{"formula": "As1 Ni6 Sn1", "sg": "P4/mmm", "xc": "PBEsol+DMFT", "γ [mJ/(mol K²)]": 12.440}
{"formula": "YCuS2", "sg": "P212121", "xc": "r2SCAN", "S_vib(50 K) [J/(mol K)]": 14.8, "S_vib(100 K) [J/(mol K)]": 45.2, "S_vib(200 K) [J/(mol K)]": 96.4, "S_vib(298 K) [J/(mol K)]": 132.0, "S_vib(600 K) [J/(mol K)]": 198.8, "S_vib(1000 K) [J/(mol K)]": 249.2}
{"formula": "Mn2P", "sg": "P4/nmm", "experimental value": "Mn2P (P-62m): Sommerfeld coefficient = 23.7 mJ/(mol K²) (by adiabatic calorimetry)", "xc": "PBEsol+DMFT", "remark": "not the ground state", "γ [mJ/(mol K²)]": 47.76}
{"formula": "As2 Mn1 O4", "sg": "P42/mbc", "xc": "r2SCAN+U", "CV at 50 K [J/(mol K)]": 29.4, "CV at 100 K [J/(mol K)]": 65.8, "CV at 200 K [J/(mol K)]": 113.4, "CV at 298 K [J/(mol K)]": 137.9, "CV at 600 K [J/(mol K)]": 163.1, "CV at 1000 K [J/(mol K)]": 170.1}